Fe3NS2 (P1)
functional: r2SCAN
bulk elastic modulus: 84 GPa

Sr2Ni4GeSi (P-3m1), (10-10) surface plane, 10.5 Å film
functional: PBEsol
remark: doubtful
density of states N(E) averaged over approximately E_F ± 0.2 eV: 0.650 states/eV per atom

Ba2MgGa3 (Imm2)
functional: r2SCAN
spontaneous magnetization: 0.002 T
spin polarization at the Fermi level: 43 %

ZnSnP2 (P-3m1)
functional: r2SCAN+rVV10
computed VBM–CBM gap: 0.00 eV
measured: ZnSnP2 (I-42d): band gap = 1.66 eV

Sr2SOCl2 (C2)
functional: HSE06+BSE
exciton binding energy (lowest direct state): 1.845 eV

TiO2(112) (I41/amd)/cubic SiGe(110) junction, coincidence cell 2
functional: r2SCAN+rVV10
work of separation: 1.44 J/m2
d_min (film–substrate): 1.67 angstrom
interface dipole potential: 0.137 eV

LaCo2SiC (Cmcm)
functional: r2SCAN
log-log slope of magnetic moment versus volume: 11.0
hydrostatic bulk modulus: 138 GPa

Sc4GeCSb (Cmcm)
functional: r2SCAN
atomic volume: 20.0 Å³ per atom

Sc2TeSe2 (Immm), holes
functional: HSE06 + SOC
thermopower at room temperature for a doping level of 1e+18 cm⁻³: 333 μV/K
thermopower at room temperature for a doping level of 1e+19 cm⁻³: 153 μV/K
thermopower at room temperature for a doping level of 1e+20 cm⁻³: 55 μV/K
thermopower at room temperature for a doping level of 1e+21 cm⁻³: 38 μV/K

LiYbW2O8 (P2/c)
functional: r2SCAN
formation energy relative to the convex hull: 0.0 meV/atom
cohesive energy: 6.17 eV per atom
density: 7.83 g/cm3
formation energy with SOC: -2.651 eV per atom
measured: density = 7.89 g/cm³ (single crystal, X-ray density)

I4/m Nb21S8(100) on Fm-3m PaN(100)
functional: r2SCAN+rVV10
work of separation: 3.34 J/m2
d_min (film–substrate): 2.17 angstrom
contact potential difference Φ(film) − Φ(substrate): 1.10 eV

AlSe (R-3m), on the lattice of AlTe
functional: PET-OMAD-S+D3(BJ) (machine-learned potential)
lowest optical-branch frequency at the BZ center (negative for an imaginary mode): 57.58 1/cm

HfMn2Co9 (R-3m)
functional: r2SCAN
DOS at the Fermi level (SOC included): 0.87 per eV per atom
cohesive energy with SOC: 4.61 eV per atom

Cu2ZnO4 (P3m1)
functional: r2SCAN
Fermi-level density of states: 0.35 per eV per atom

KTl2AuO2 (Pnnm)
functional: r2SCAN+rVV10
electron effective mass along the b axis: 0.41 m_e
a-axis electron effective mass: 0.55 m_e
electron effective mass along [001]: 1.1 m_e

RbFeMo2O8 (P-3m1)
functional: r2SCAN+U
average iron spin moment with its induced spin polarisation included: 5 Bohr magnetons

Pd5AgSi (P4/mmm)
functional: r2SCAN
computed VBM–CBM gap: 0.00 eV

Zn3TeSe2 (Cc), N on the Te site (N_Te)
functional: HSE06
E(0/1-) - E_VBM: 0.06 eV
E_CBM - E(0/1-): 2.21 eV

SrAg(HF2)F4 (P-1)
functional: r2SCAN
atomic volume: 13.3 Å³ per atom

AuGaO2 (P63/mmc)
functional: r2SCAN
formation energy relative to the convex hull: 3 meV/atom
cohesive energy: 4.32 eV per atom
density: 10.31 g/cm3
formation energy with SOC: -1.327 eV per atom

Mg14TiZn (P-6m2)
functional: r2SCAN
log-log slope of magnetic moment versus volume: 0.75
hydrostatic bulk modulus: 43.4 GPa

amorphous Hf92Si8 oxynitride with 16% N
functional: r2SCAN+rVV10
remark: a learned potential made the glass; this method failed its lab check; its conductivities tend to be low
Allen–Feldman κ at 100 K: 0.408 W/(m·K)
Allen–Feldman κ at 150 K: 0.556 W/(m·K)
Allen–Feldman κ at 200 K: 0.670 W/(m·K)
Allen–Feldman κ at 250 K: 0.754 W/(m·K)
Allen–Feldman κ at 400 K: 0.893 W/(m·K)
Allen–Feldman κ at 500 K: 0.936 W/(m·K)

Sc2SnSe5 (C2/c)
functional: r2SCAN+rVV10
remark: without spin-orbit coupling
computed VBM–CBM gap: 0.06 eV

La3Ga5 (Cmcm)
functional: r2SCAN
5d orbital population per La atom (occupied states): 2.1
mean energy of the filled lanthanum 5d states measured from the Fermi level: -1.78 eV
4f orbital population per La atom (occupied states): 0.1
mean energy of the filled lanthanum 4f states measured from the Fermi level: -1.23 eV
4s orbital population per Ga atom (occupied states): 1.1
mean energy of the filled gallium 4s states measured from the Fermi level: -5.74 eV

orthorhombic GdScO3(100) contacted by cubic TbMg(110)
functional: r2SCAN+rVV10 with HSE06 band edges
remark: this method failed a lab check: a barrier's change between two metals on one substrate; 4f levels left out
n-type barrier height: 1.63 eV
p-type barrier height: 4.65 eV

Cu3OF5 (P1)
functional: r2SCAN
density: 5.08 g/cm3

AuScSeS (P3m1)
functional: r2SCAN
formation energy per atom: -1.16 eV per atom

Ca2V2O7 (C2/m), Ni on the vanadium site (Ni_V)
functional: r2SCAN with HSE06 band edges
number of unpaired electrons in the +2 charge state: 3
number of unpaired electrons in the -2 charge state: 3
number of unpaired electrons in the -3 charge state: 2

KCuPaS3 (Cmcm)
functional: r2SCAN shifted to the HSE06 gap
computed offset of the absorption onset above the band gap: 0.07 eV
direct optical absorption coefficient α at λ = 589 nm: 0.00 per μm
theoretical maximum power conversion efficiency of a 0.5 μm thick solar cell from direct absorption: 16.7 %

AsSe (I4/mmm)
functional: rev-vdW-DF2
atomic volume: 23.4 Å³ per atom
measured: AsSe (P21/c): volume = 26.68 Å³/atom (diffraction)

Pd8Si2Se (C2/m)
functional: r2SCAN
ε′(633 nm): -3.5
imaginary part of the dielectric function at 633 nm: 19

Ba2SrO3 (Fddd), electrons in the conduction band
functional: HSE06 + SOC
maximum power factor per unit relaxation time (PF/τ) at room temperature: 11 ×10¹⁰ W/(m K² s)
maximum power factor per unit relaxation time (PF/τ) at 600 K: 29 ×10¹⁰ W/(m K² s)
maximum power factor per unit relaxation time (PF/τ) at 900 K: 47 ×10¹⁰ W/(m K² s)